First-principles data

| compound | space group | experiment | theory | mean atomic volume [Å³ per atom] |
|---|---|---|---|---|
| Li$_{2}$Si$_{3}$O$_{7}$ (lithium trisilicate) | Cmc2$_{1}$ | Li2Si3O7 (Pbcm): volume 11.95 Å³/atom (298 K, diffraction) | r2SCAN+rVV10 | 12 |
| double perovskite LiBa$_{2}$ReO$_{6}$ | - | - | r2SCANh | 13 |